DFT results

When Pb2O3 (P21/c) is measured, the density is 10.05 g/cm³ (monoclinic).
Task: estimate the DFT-r2SCAN result for lead sesquioxide (P2_1/c).
Answer: density ρ 9.82 g/cm³, decomposition energy ΔEd (compound minus competing phases) 9 meV per atom and cohesive energy (E_coh) 3.93 eV/atom

Q: What does r²SCAN+U give for BaMoF6 (R-3)?
A: The density ρ is 4.07 g/cm³.

Task: estimate the DFT-r2SCAN result for MgFeP (Pnma).
Answer: E_form -0.47 eV/atom

As measured, MoO3 (orthorhombic alpha-MoO3, Pnma) has a band gap of 3.2 eV.
Q: What does DFT-HSE06 give for molybdenum trioxide (P2_1)?
A: The calculated VBM–CBM gap is 2.82 eV.

Task: estimate the DFT-r2SCAN result for CaY2ZrO6 (R3) (calculated at 600 K).
Answer: median free path of the heat carriers 38 nm, median heat-carrier speed 3.5 km/s and τ_median of heat-conducting phonons 8.2 ps

Measurements on V5Si3 (I4/mcm) find a density of 5.321 g/cm³ (X-ray).
Task: estimate the DFT-r2SCAN result for V5Si3 (C2/m).
Answer: density ρ 5.39 g/cm³, decomposition energy ΔEd (compound minus competing phases) 49 meV per atom, cohesive energy (E_coh) 5.24 eV/atom and DOS at EF 0.59 per eV per atom

Task: estimate the DFT-r2SCAN result for SrRhIrGe2 (I-4m2) ((110) in-plane biaxial strain of +1.5%).
Answer: lattice strain Δd/d0 of the (110) planes -0.647 %

Q: What does DFT-r2SCAN give for SrCrCuAs2 (I-4m2)?
A: The B0 is 62 GPa.

Q: What does DFT-r2SCAN give for Cu2AgIn (Fm-3m)?
A: The free-carrier plasma frequency is 8.96 eV, the square root of the mean-square Fermi velocity is 13.5 ×10⁵ m/s and the resistivity–mean free path product (ρλ) is 8.32 ×10⁻¹⁶ Ω m².

Q: What does DFT-r2SCAN give for La2Cu3AuGa4 (P-4m2)?
A: The worst-axis resistivity scaling figure of merit ρ0 × λ is 16.4 ×10⁻¹⁶ Ω m².

Experimentally, Na2Ta4O11 (R-3c) has a smallest direct gap of 4.5 eV (powder, UV-vis diffuse reflectance).
Task: estimate the HSE06 with spin-orbit coupling result for natrotantite (Na2Ta4O11) (r2SCAN-optimized structure).
Answer: calculated Eg^dir 5.13 eV

Q: What does DFT-r2SCAN give for SrNi4Ga8 (I4/mmm)?
A: The imaginary part of the dielectric constant due to interband transitions at 0.5 eV is 65, the imaginary part of the dielectric constant due to interband transitions at 0.75 eV is 55, the imaginary part of the dielectric constant due to interband transitions at 1 eV is 46, the imaginary part of the dielectric constant due to interband transitions at 1.25 eV is 28, the imaginary part of the dielectric constant due to interband transitions at 1.5 eV is 24 and the imaginary part of the dielectric constant due to interband transitions at 2 eV is 17.

Task: estimate the PET-OMat-S (machine-learned potential) result for K3MgCdBiO6 (C2).
Answer: lowest optical phonon frequency at Γ (imaginary shown as negative) 90.29 cm⁻¹

Task: estimate the HSE06 with spin–orbit coupling result for negative charge carriers (e⁻) in Y3SbO3 (C2/m).
Answer: thermoelectric power at 900 K and a carrier density of 1e+18 cm⁻³ 429 μV K⁻¹, thermoelectric power at 900 K and a carrier density of 1e+19 cm⁻³ -408 μV K⁻¹, thermoelectric power at 900 K and a carrier density of 1e+20 cm⁻³ -378 μV K⁻¹ and thermoelectric power at 900 K and a carrier density of 1e+21 cm⁻³ -176 μV K⁻¹

Q: What does DFT-r2SCAN give for ordered In0.5Al0.5N (I-42d)?
A: The phonon contribution to the Helmholtz free energy (T = 50 K) is 80 meV per atom, the phonon contribution to the Helmholtz free energy (T = 100 K) is 79 meV per atom, the phonon contribution to the Helmholtz free energy (T = 200 K) is 72 meV per atom, the phonon contribution to the Helmholtz free energy (T = 298 K) is 58 meV per atom, the phonon contribution to the Helmholtz free energy (T = 600 K) is -15 meV per atom and the phonon contribution to the Helmholtz free energy (T = 1000 K) is -166 meV per atom.

Q: What does r²SCAN+rVV10 give for SrIn3Bi3 (P2_1/m)?
A: The V/N is 31.2 Å³ per atom.

Task: estimate the r²SCAN+rVV10 result for the (010) surface of Zn3Te2Se (Cc) (ending in Zn2TeSe over Zn).
Answer: Te surface-atom displacement along the outward normal, referenced to the slab center 0.25 Å, Zn surface-atom displacement along the outward normal, referenced to the slab center -0.52 Å and Se surface-atom displacement along the outward normal, referenced to the slab center 0.11 Å

Q: What does DFT-r2SCAN give for NbRh4Pt4 (I4/mmm)?
A: The N(EF) including spin-orbit coupling is 0.79 per eV per atom and the cohesive energy including spin-orbit coupling is 5.70 eV/atom.

Q: What does PBEsol+D3(BJ) give for In3Ga3N5As (P3m1) (remark: doubtful: it includes the strain energy of another functional's geometry)?
A: The E_form is -0.13 eV/atom.

Q: What does DFT-r2SCAN give for BaTe2O6 (Cmcm) (remark: without LO-TO splitting)?
A: The highest phonon wavenumber at q = 0 (without LO–TO splitting) is 800 cm⁻¹.

Q: What does PBEsol with spin–orbit coupling give for half-Heusler MgPtSb (F-43m)?
A: The electron–phonon coupling constant λ is 0.36, the relative contribution of the three lowest phonon branches to λ is 56 %, the superconducting transition temperature is 0.00 K, the Tc (anisotropic) is 0.00 K, the Sommerfeld constant γ including the electron-phonon factor (1 + λ) is 3.9 mJ/(K² mol of formula units) and the density of states at the Fermi level for both spins is 0.40 per eV per atom.

Task: estimate the r²SCAN+U result for KNaUBr6 (P-31c).
Answer: depth of the opposite-spin VBM below the overall VBM 0.84 eV and conduction band edge splitting ΔEc between spin channels 1.00 eV

Task: estimate the r²SCAN+rVV10 shifted to the HSE06 gap result for iron telluride (Cmme).
Answer: index of refraction along a at a wavelength of 589 nm 5.71, b-axis refractive index at 589 nm 4.20 and refractive index along the c axis at 589 nm 3.80

Q: What does DFT-r2SCAN give for YPt2Ga3 (C2/m)?
A: The worst-axis resistivity scaling figure of merit ρ0 × λ is 39.2 ×10⁻¹⁶ Ω m².

Q: What does DFT-r2SCAN give for Pd3Pt2Ag3 (Immm)?
A: The imaginary part of the dielectric constant due to interband transitions at 3 eV is 10 and the imaginary part of the dielectric constant due to interband transitions at 5 eV is 4.8.

Task: estimate the PBEsol+SOC result for La2CoAlO6 (R-3).
Answer: electron band mass 1.41 mₑ

Task: estimate the DFT-r2SCAN result for HfPd4Au4 (I4/mmm).
Answer: B0 169 GPa

Q: What does DFT-r2SCAN give for CoNi3Ir2 (Fddd)?
A: The free-carrier plasma frequency is 3.81 eV, the square root of the mean-square Fermi velocity is 2.66 ×10⁵ m/s, the resistivity–mean free path product (ρλ) is 10.4 ×10⁻¹⁶ Ω m², the lowest Drude plasma frequency is 3.16 eV, the largest intraband plasma frequency is 4.37 eV and the product of bulk resistivity and mean free path (ρ0λ) along the optimal axis is 8.06 ×10⁻¹⁶ Ω m².

Q: What does DFT-r2SCAN give for Sr4Pt3Ga (Pmm2)?
A: The Vzz(Ga) is 7.92 ×10²¹ V/m², the Ga quadrupolar asymmetry parameter ηQ is 0.37, the size of the Ga NMR quadrupolar coupling CQ is 32.8 MHz and the frequency of the uppermost Ga NQR line is 16.7 MHz.

Task: estimate the DD-RSH-CAM result for a sulfur vacancy in Rb2SrThS4 (P2/m) (2m site at (0.26, 0, 0.7)) (remark: further charges may be stable).
Answer: (+1/+2) double donor level above the valence band 2.62 eV, (+1/+2) double donor level below the conduction band 1.42 eV, (0/+1) donor level above the valence band 3.73 eV and (0/+1) donor level below the conduction band 0.31 eV

Task: estimate the r²SCAN+rVV10 result for Ca2LaN (P4/nmm).
Answer: 450 nm reflectance 17 %, 550 nm reflectance 51 %, 633 nm reflectance 65 % and 650 nm reflectance 65 %

Task: estimate the r²SCAN+rVV10 result for a film of Ga4GeO8(20-1) on magnesium telluride (11-20), lattice match 3.
Answer: work of separation W_sep 0.713 J/m², shortest nearest-neighbour distance across the interface 2.05 Å and interfacial dipole shift 0.229 eV